Compound	Symmetry	Case	Method	Remark	Result	experiment
Bi$_4$GeTe$_7$	P$\bar{3}$m1, no. 164	-	r²SCAN+rVV10	-	valence-band separation E$_{v1}$ − E$_{v2}$ 0.06 eV	-
Zr$_5$Sn$_2$C$_3$	R$\bar{3}$m, no. 166	-	r2SCAN	-	compression modulus 149 GPa	-
LaRu3B2	P6/mmm	-	r2SCAN	-	plasma energy ħω_p 4.5 eV; ⟨v_F²⟩^(1/2) 0.42 ×10⁶ m/s; spin-summed density of states at the Fermi energy 0.61 per eV per atom; electron–phonon coupling constant λ 0.68; electron-phonon coupling parameter for transport 0.72; phonon energy at 50% of the integrated transport EPC strength λ$_{tr}$ 16 meV	-
rock-salt InN	Fm-3m	+4.5% shear strain between [110] and [001]	r2SCAN	-	lowest zone-center optical phonon frequency (negative if imaginary) 280.7 cm^-1	-
Cd$_6$Te$_5$Se	I222, no. 23	-	MACE-MPA-0 (machine-learned potential)	-	G$_H$ 16.54 GPa; VRH Young's modulus 43.89 GPa; maximum phonon frequency at Γ (simulation cell) 154.9 cm^-1; mixing energy relative to CdTe and CdSe in the P3121 structure 8.835 meV/atom; isotropic Poisson ratio (VRH) 0.327; polycrystalline longitudinal elastic wave velocity v$_l$ 3.231 km/s	-
(110) V$_3$Se$_4$ surface	C2/m, no. 12	film thickness 12.8 Å	PBEsol	not the ground state	average nearest-neighbor distance 2.405 Å; separation of the film's two opposite outermost atomic planes 12.12 Å; smallest interatomic separation 2.328 Å	-
Na$_2$NiHfO$_4$	P2/m, no. 10	-	r²SCAN+U	-	theoretical electronic band gap 3.73 eV	-
La$_2$IrCu$_2$	C2/m, no. 12	-	r2SCAN	-	mean Bader effective charge Q$_B$ of La 1.39 e; mean Bader effective charge Q$_B$ of Ir -1.51 e; mean Bader effective charge Q$_B$ of Cu -0.63 e	-
BaAs2P	C2/m	holes	r²SCAN with spin–orbit coupling	The undoped crystal's own electrons and holes change the coefficient by 10 μV/K or more up to 10¹⁸ per cm³ at 600 K and up to 10¹⁹ at 900 K, and the second set's often at heavier doping and lower temperature too. Those values, of which some even have their sign reversed, hang on the gap, and on giving electrons and holes the same relaxation time. r2SCAN usually makes a gap too narrow. HSE06 gives these bands a gap of 0.91 eV	900 K Seebeck coefficient when doped to 1e+18 carriers per cubic centimeter -64 μV/K; 900 K Seebeck coefficient when doped to 1e+19 carriers per cubic centimeter 365 μV/K; 900 K Seebeck coefficient when doped to 1e+20 carriers per cubic centimeter 266 μV/K; 900 K Seebeck coefficient when doped to 1e+21 carriers per cubic centimeter 115 μV/K	-
Ru2WSi	P4/mmm	-	r2SCAN	-	Fermi-level DOS including spin-orbit effects 0.51 per eV per atom; cohesion energy calculated with SO coupling 6.47 eV/atom	-
HgZnF$_5$	C2/c, no. 15	-	r2SCAN	-	Hg 5d PDOS per atom integrated over occupied states 9.6; occupied Hg 5d band center relative to the Fermi level -4.44 eV; Zn 3d PDOS per atom integrated over occupied states 9.8; occupied Zn 3d band center relative to the Fermi level -3.90 eV; F 2p PDOS per atom integrated over occupied states 5.7; occupied F 2p band center relative to the Fermi level -2.55 eV	-
La$_2$Ir$_3$AuSi$_4$	P$\bar{4}$m2, no. 115	-	r2SCAN	-	La 5d PDOS at E$_F$ (states/eV/La atom) 0.60; La 4f PDOS at E$_F$ (states/eV/La atom) 0.068; Ir 5d PDOS at E$_F$ (states/eV/Ir atom) 0.49; Au 5d PDOS at E$_F$ (states/eV/Au atom) 0.15; Si 3p PDOS at E$_F$ (states/eV/Si atom) 0.35	-
zircon-type ZrSiO$_4$	-	ε$_{biax}$ = +4.5% in the (110) plane	r²SCAN+D3(BJ)	-	theoretical smallest direct gap 5.175 eV	-
MgSnAsP	I212121	-	r²SCANh	-	average volume per atom 26.1 Å³/atom	-
LiVSi2O6	C2/c	-	r²SCAN+U	-	Néel temperature 20 K; T$_{ord}$ (mean field) 78 K; Curie–Weiss θ -73 K; bandwidth of spin-wave excitations 21 meV; largest spin-wave velocity 7.8 km/s; lowest magnon velocity 2.5 km/s	Néel temperature = 24 K (by nuclear magnetic resonance, on a powder)
La3YSe6	Pnnm	-	r²SCAN+rVV10	-	electron effective mass m* 0.49 mₑ	-
amorphous Al0.8Sc0.2O1.5 on Ge	-	-	r²SCAN with hybrid band edges	a learned potential made the glass; this method failed its lab check	conduction band lineup (insulator measured from the semiconductor) 2.719 eV; valence band lineup (semiconductor measured from the insulator) 3.645 eV	-
ScTiNi4Al2	P-6m2	-	r2SCAN	-	ΔE$_f$ -0.57 eV/atom	-
CoAs$_2$O$_6$	P$\bar{3}$1m, no. 162	-	r²SCAN+U shifted to the HSE06 gap	-	refractive index n (λ → ∞) 1.96; clamped-ion dielectric permittivity ε(∞) 3.83; refractive index at a wavelength of 589 nm 1.99; optical birefringence (λ → ∞) 0.064; birefringence Δn at 589 nm 0.065; Abbe's number 41	-
(100) δ1-lithium zinc orthophosphate surface	-	top layer LiZnO$_2$, then O	r2SCAN	-	theoretical energy gap at the surface 4.57 eV	-
Ba$_2$MgO$_3$	C2/c, no. 15	-	an estimate of Ce³⁺'s light (r²SCAN+U ΔSCF and a learned potential's force constants)	-	estimated Ce³⁺ Stokes shift 0.49 eV; estimated FWHM of each of the two Ce³⁺ emission bands at 300 K 279 meV	-
CrPSe$_4$	P$\bar{1}$, no. 2	-	r²SCAN+rVV10	-	compression modulus 20 GPa	-
BiIrCl$_6$	C2, no. 5	-	r²SCAN+rVV10	-	energy above hull (E$_{hull}$) 40 meV/atom; cohesive energy per atom 3.21 eV/atom; crystallographic density D$_x$ 4.80 g/cm^3; DFT+SOC formation energy -0.917 eV/atom	-
LaGeSe$_3$	P2$_1$/c, no. 14	-	r²SCAN+rVV10	-	EFG tensor eigenvalue V$_{zz}$ for La -6.42 ×10²¹ V/m²; asymmetry parameter η of the La EFG tensor 0.56; size of the La NMR quadrupolar coupling C$_Q$ 32.0 MHz; highest La NQR frequency 6.63 MHz; EFG tensor eigenvalue V$_{zz}$ for Ge -5.96 ×10²¹ V/m²; asymmetry parameter η of the Ge EFG tensor 0.51	-
amorphous Al2O3	-	interstitial Au, mean over sites	r2SCAN	the same calculation in HSE06 failed its lab check; a learned potential made the glass	(3+/2+) charge transition level above the VBM 0.11 eV; (2+/+) charge transition level above the VBM 0.07 eV; (+/0) charge transition level above the VBM 2.55 eV; (0/-) charge transition level above the VBM 2.20 eV; (3+/+) charge transition level above the VBM 0.09 eV; (+/-) charge transition level above the VBM 2.38 eV	-
Pmmn Ag3Sn(001) on C2/c Bi2Ti4O11(100)	-	-	r²SCAN+rVV10 with HSE06 band edges	this method failed a lab check: a barrier's change between two metals on one substrate	barrier height Φ$_{Bn}$ 0.49 eV; barrier height Φ$_{Bp}$ 3.06 eV	-
C	-	Al migration by the interstitial mechanism, diamond-cubic, charge +3	RPA+ on HSE06's orbitals	-	migration energy for three-dimensional diffusion 1.96 eV	-
Ca$_5$Sn$_2$As$_6$	Pbam, no. 55	missing Sn atom ($\mathrm{v_{Sn}}$)	r²SCAN+rVV10 with HSE06 band edges	-	FWHM at 300 K of the luminescence from hole capture by a centre of charge +1 0.25 eV	-
Ce$_2$Ir$_3$Si$_5$	Ibam, no. 72	-	r2SCAN	-	G-modulus 87.9 GPa; elastic modulus (E) 223 GPa; Poisson ratio 0.27; crystallographic density D$_x$ 9.73 g/cm^3; modulus of hydrostatic compression 159 GPa; universal anisotropy 0.13	-
AgCuHgSiSe$_4$	I$\bar{4}$, no. 82	-	r2SCAN	-	ΔE$_f$ -0.33 eV/atom	-
ZnSb$_2$	Pna2$_1$, no. 33	-	HSE06	-	lowest zone-center optical phonon frequency (negative if imaginary) 40.44 cm^-1	-
cubic Rb$_3$AuO (100)/orthorhombic Rb$_2$Se$_3$ (010) stack	-	-	r²SCAN+rVV10	-	work per unit area to separate the interface into two free surfaces 0.48 J/m^2; shortest distance across the interface 2.70 Å; interface dipole -0.01 eV	-